{"compound": "K2B12H12", "space_group": "Fm-3", "system": "holes", "method": "r2SCAN + SOC", "remark": "The holes are so heavy that they may hop rather than move in bands, which the calculation assumes", "Seebeck coefficient at 300 K (doping 1e+18 per cm³) [μV/K]": 836, "Seebeck coefficient at 300 K (doping 1e+19 per cm³) [μV/K]": 638, "Seebeck coefficient at 300 K (doping 1e+20 per cm³) [μV/K]": 440, "Seebeck coefficient at 300 K (doping 1e+21 per cm³) [μV/K]": 246}
{"compound": "Nd3Co3Ga", "space_group": "Cmcm, No. 63", "method": "r2SCAN meta-GGA", "energy of formation [eV per atom]": -0.17}
{"compound": "K3Pb2PaO6", "space_group": "P-3m1, No. 164", "method": "HSE06 hybrid DFT", "theoretical least direct gap [eV]": 4.02, "theoretical band gap with spin-orbit coupling [eV]": 3.66, "theoretical least direct gap with spin-orbit coupling [eV]": 3.82}
{"compound": "Zr2TiS3H3Cl3", "space_group": "Cm, No. 8", "method": "HSE06+D3(BJ)", "lowest optical phonon at the zone centre (negative if imaginary) [cm⁻¹]": 142.4}
{"compound": "antimony trisulfide (101) (Pnma) covered by vanadium aluminum carbide (0001) (P6_3/mmc)", "method": "r2SCAN+rVV10", "shortest distance across [Å]": 2.24, "interface dipole [eV]": -0.64}
{"compound": "Ba4Si3GeN8", "space_group": "P-4, No. 81", "method": "r2SCAN meta-GGA", "mean electron mass [electron masses]": 0.95}
{"compound": "Ca2MgPd2", "space_group": "Immm, No. 71", "method": "r2SCAN meta-GGA", "lowest optical phonon at the zone centre (negative if imaginary) [cm⁻¹]": 94.91}
{"compound": "MgO2H2(0001) (P-3m1) covered by tungsten disulfide (0001) (P6_3/mmc)", "method": "r2SCAN+rVV10", "work of separation [J/m²]": 0.318, "shortest distance across [Å]": 2.77, "interface dipole [eV]": 0.365}
{"compound": "Nb2Ir2InSb", "space_group": "I-42d, No. 122", "method": "r2SCAN meta-GGA", "strongest infrared line [cm-1]": 192, "strongest infrared line's intensity [km/mol]": 1747, "total infrared intensity [km/mol]": 2707, "highest polar longitudinal frequency [cm-1]": 245}
{"compound": "LiLaHf2N4", "space_group": "Cmcm, No. 63", "system": "NM calculation", "method": "r2SCAN meta-GGA", "energy of formation [eV per atom]": -1.74}
{"compound": "Tl3Mg2SbS6", "space_group": "C2/m, No. 12", "method": "r2SCAN meta-GGA", "energy above hull [meV/atom]": 38, "cohesive energy [eV/atom]": 3.28, "density [g/cm³]": 5.80, "formation energy with spin-orbit coupling [eV/atom]": -0.747}
{"compound": "Y4Ni3Zn", "space_group": "Pmm2", "method": "r2SCAN meta-GGA", "states at the Fermi level per eV per atom of its element (Y 4d)": 0.82, "states at the Fermi level per eV per atom of its element (Ni 3d)": 0.29, "states at the Fermi level per eV per atom of its element (Zn 3d)": 0.012}
{"compound": "ZnAl2O4", "space_group": "Imma, No. 74", "method": "DFT (PBEsol)", "lowest optical phonon at the zone centre (negative if imaginary) [cm⁻¹]": 113.0, "mean lattice thermal conductivity at 300 K [W/(m K)]": 16.14, "mean lattice thermal conductivity at 300 K with a single isotope of each element [W/(m K)]": 16.54, "experiment": "ZnAl2O4 (Fd-3m): thermal conductivity = 27.3 W/(m K) (ceramic, 97.0% dense, xenon flash)"}
{"compound": "SiSO", "space_group": "I212121", "method": "GAM", "remark": "doubtful: the cell and its end members may not have kept one structure", "energy of mixing from SiS2 and SiO2 in the I-42d structure [meV/atom]": 95.10}
{"compound": "Zn2Sn2As3P", "space_group": "C2, No. 5", "system": "(40-1) slab", "method": "r2SCAN+rVV10", "remark": "may be polar", "surface energy [J/m²]": 0.93}
{"compound": "NaMgAs(001) (P4/nmm) covered by ruthenium(10-10) (P6_3/mmc)", "method": "r2SCAN+rVV10", "remark": "this method failed a lab check: work of separation", "work of separation [J/m²]": 1.52}
{"compound": "SiTe2", "space_group": "I-42d, No. 122", "method": "r2SCAN+rVV10 shifted to the HSE06 gap", "theoretical onset above band gap [eV]": 0.84, "onset of direct absorption at 10 per μm [eV]": 2.67, "direct absorption at 589 nm [per μm]": 0.00, "efficiency of an ideal solar cell 0.5 μm thick by direct absorption [%]": 9.3}
{"compound": "La2Ni4CuB4", "space_group": "C2/m, No. 12", "method": "r2SCAN meta-GGA", "absorption of a small sphere in water (400 to 700 nm) [μm²/μm³]": 15, "absorption of a small sphere in water (700 to 1350 nm) [μm²/μm³]": 4.4}
{"compound": "Ta2Nb4Mo", "space_group": "P-1, No. 2", "method": "r2SCAN meta-GGA", "width of hyperbolic range [eV]": 0.00, "mean interband ε2 from 800 to 2500 nm": 27}
{"compound": "YbBr3", "space_group": "C2/m, No. 12", "method": "r2SCAN+rVV10", "volume [Å³ per atom]": 32.8}
{"compound": "moissanite-6H (SiC)", "method": "GFN1-xTB (tight binding)", "volume [Å³ per atom]": 11.3, "experiment": "volume = 10.36 Å³/atom (6-layer polytype, diffraction)"}
{"compound": "platinum(001) on top of BaO-terminated barium stannate (001)", "method": "r2SCAN+rVV10", "remark": "this method failed a lab check: a work of adhesion's change between two substrates", "work of separation [J/m²]": 1.05, "work of adhesion (at most twice the metal's surface energy) [J/m²]": 1.05, "contact angle [degrees]": 125}
{"compound": "CoIrSi", "space_group": "Pnma, No. 62", "method": "r2SCAN meta-GGA", "states at the Fermi level [per eV per atom]": 0.47}
{"compound": "Ag6AuIn", "space_group": "P4/mmm, No. 123", "method": "r2SCAN meta-GGA", "states at Fermi level with spin-orbit coupling [per eV per atom]": 0.27}